Be2Hg2ZnS5 [I-4m2]; DFT-HSE06; calculated smallest direct gap: 2.083 eV
tetragonal AgPbSeF [P4/nmm]; LDA+U; calculated smallest direct gap: 1.445 eV
rhombohedral La3TeO3 [R-3]; DFT-HSE06; calculated smallest direct gap: 0.702 eV
tetragonal SrLa2Se2F4 [I4/mmm], in the SrLa2S2F4 lattice; DFT-HSE06; calculated smallest direct gap: 2.095 eV
galena (PbS), (111)-plane biaxial strain: +2%; mTASK; calculated smallest direct gap: 1.455 eV [expt.: unstrained PbS (rocksalt, Fm-3m): smallest direct gap = 0.41 eV (300 K, direct)]
tetragonal SnSi3 [P-4m2]; MS2; calculated smallest direct gap: 0.515 eV
stannite Ag2ZnSnS4, at p = 4.5 GPa; r2SCAN0; calculated smallest direct gap: 2.417 eV
ZrSn2SSe5 [P3m1]; DFT-HSE06; calculated smallest direct gap: 1.637 eV
rhombohedral MgIn2HfO6 [R3], -4.5% strain along the [11-20] axis, no transverse cell relaxation; DFT-HSE06; calculated smallest direct gap: 4.461 eV; energy relative to the unstrained cell: 23.65 meV/atom; uniaxial stress, positive in tension: -14.25 GPa
rhombohedral AgIn2BiI6 [R3]; HISS; calculated smallest direct gap: 2.407 eV; elastic constant C11: 23.79 GPa; elastic constant C12: 18.88 GPa; elastic constant C13: 13.20 GPa; elastic constant C33: 19.54 GPa; elastic constant C44: 3.22 GPa
Cu2HgSnTe4 [I-42m], +2.4% uniaxial strain along [001]; HSE12s; calculated smallest direct gap: 0.410 eV
trigonal HgInTeI [P3m1], (0001)-plane biaxial strain: +1.6%; DD-RSH-CAM; calculated smallest direct gap: 1.398 eV
KLi2Sb, (010)-cut slab, roughly 14 angstroms thick, using the ordered phase's crystallographic axes, outermost lithium atoms replaced by sodium; DFT-r2SCAN; calculated smallest direct gap: 0.749 eV
monoclinic Na6H4ClF [C2/m]; DSH; calculated smallest direct gap: 6.921 eV
tetragonal KGaTe2 [I-42d], in the AgGaTe2 lattice; AM05; calculated smallest direct gap: 1.970 eV
trigonal MgCd4Zn3S8 [P3m1], +1.6% axial strain in the [0001] direction; DD-r2SCANH; calculated smallest direct gap: 2.705 eV
orthorhombic AgC2N3 [Pnma], at p = 6 GPa; DFT-HSE06; calculated smallest direct gap: 4.877 eV
monoclinic CCl2OS [P2_1/c]; DD-r2SCANH+SOC; calculated smallest direct gap: 5.871 eV
fluorite CeO2, (110)-plane biaxial strain: -1.5%; DFT (LDA); calculated smallest direct gap: 2.022 eV [expt.: unstrained CeO2 (cubic fluorite, Fm-3m): smallest direct gap = 3.27 eV (powder, UV-vis absorption)]
rhombohedral GaS [R-3m], -3% axial strain in the [11-20] direction; r2SCAN+rVV10; calculated smallest direct gap: 2.328 eV [expt.: GaS (3-layer polytype, R-3m): band gap = 2.55 eV (film, room-temperature photoluminescence)]
orthorhombic SrTiSi2O7 [Cmcm], +0.75% axial strain in the [001] direction; HISS; calculated smallest direct gap: 6.935 eV; energy relative to the unstrained cell: 0.595 meV/atom; uniaxial stress, positive in tension: 2.065 GPa
orthorhombic N3Cl [Cmc2_1], at p = 4 GPa; HSE06+D3; calculated smallest direct gap: 3.546 eV; hole mass (harmonic mean over directions): 5.368 m_e
trigonal MgCdHg2Te4 [P3m1]; r2SCAN+SOC; calculated smallest direct gap: 0.155 eV
monoclinic GaI2 [Cm]; DFT-HSE06; calculated smallest direct gap: 3.224 eV; hole mass (harmonic mean over directions): 0.947 m_e
orthorhombic LaInO3 [Pnma]; DFT-HSE06; calculated smallest direct gap: 4.315 eV
PtSiS [Pca21], at 5 GPa; DFT-HSE06; calculated smallest direct gap: 2.484 eV
monoclinic Au2CdSnS3Se [Cm], in the Ag2CdSnS3Se lattice; vdW-DF3-opt1 (remark: doubtful: the gap is so narrow that the bands may be crossed or inverted); calculated smallest direct gap: 0.243 eV
Ba2CdAs2 [Ibam]; MS0; calculated smallest direct gap: 1.263 eV
orthorhombic In4GaP4As [Imm2]; DFT-HSE06; calculated smallest direct gap: 1.322 eV
hexagonal In2SeS [P6_3mc], two-dimensional crystal, thickness of 4 layers; PBEsol+D3(BJ); calculated smallest direct gap: 0.834 eV
HP-Bi2O3, (0001)-plane biaxial strain: +1.6%; r2SCAN+D4; calculated smallest direct gap: 2.124 eV [expt.: unstrained Bi2O3 (β, tetragonal, P-421c): band gap = 2.58 eV]
monoclinic Li2HgGeS2Se2 [C2]; DFT-r2SCAN; calculated smallest direct gap: 1.709 eV